Calculations on half-Heusler TaFeSb in F-43m with PBEsol (remark: without LO-TO splitting) yield a highest Γ-point phonon frequency of 278 cm^-1.
Calculations on YSbSi2Se6 in R3 with rev-vdW-DF2 yield a magnetization M of 0.00 μB/atom.
Calculations on intermetallic LaAuBi2 in P4/nmm with r2SCAN yield a volume per atom of 28.2 Å3/atom.
With r2SCAN, we obtain for intermetallic Hf2Zr in P-62m a magnetization M of 0.00 μB/atom.
With an optimally tuned hybrid (PBE-based), we obtain for orthorhombic InS in Pnnm a tuned amount of Fock exchange in the short range of 23.2 % and a second central moment of the Wannier function used in the tuning procedure of 2.70 Å².
With r²SCAN+rVV10, we obtain for NaGeCl3 in R3c an electron large-polaron effective mass of 1.434 m0, a large-polaron mass m_pol (holes) of 0.932 m0, a Fröhlich electron–LO-phonon coupling constant α for the conduction band of 3.52, a large electron polaron binding energy of 106.3 meV, a Fröhlich coupling constant for holes of 3.01 and a binding energy of the large hole polaron of 90.4 meV.
When ZnS (P63mc) is measured, the volume is 19.81 Å³/atom (diffraction). Calculations on wurtzite ZnS with PBEsol yield a volume per atom of 19.2 Å3/atom.
Calculations on the barium thorium carbide BaTh2C6 in C2/m with r2SCAN yield a lowest plasma energy E_p over electric-field directions of 3.51 eV, an integrated solar absorptance A_sol of an optically flat surface of 41 %, a plasmonic figure of merit −ε′/ε″ at 633 nm of 1.32, a power reflection coefficient at 633 nm of 68 % and a visible light transmittance of a film 10 nm thick of 69 %.